First-principles data

At the r2SCAN+U+rVV10 level, cubic Cr3NaCs4Br12 [No. 229] shows a states at the Fermi level per eV per atom of its element (Cr 3d) of 0.32 and a states at the Fermi level per eV per atom of its element (Br 4p) of 0.039.
At the r2SCAN level, monoclinic Sn16Cu47Mg [No. 8] shows a net moment of 0.00 μB/atom.
At the r2SCAN level, AgNbO3 [Pbcm] shows a lattice constant a of 5.576 Å, a lattice constant b of 5.635 Å and a lattice constant c of 15.591 Å. In experiments on it, a = 5.546, b = 5.603, c = 15.636 Å (292 K, diffraction, on the paper's own axes).
According to PBEsol, tetragonal AlIrNbLi [No. 111] has a density of states within about 0.4 eV of the Fermi level of 0.255 states/eV per atom.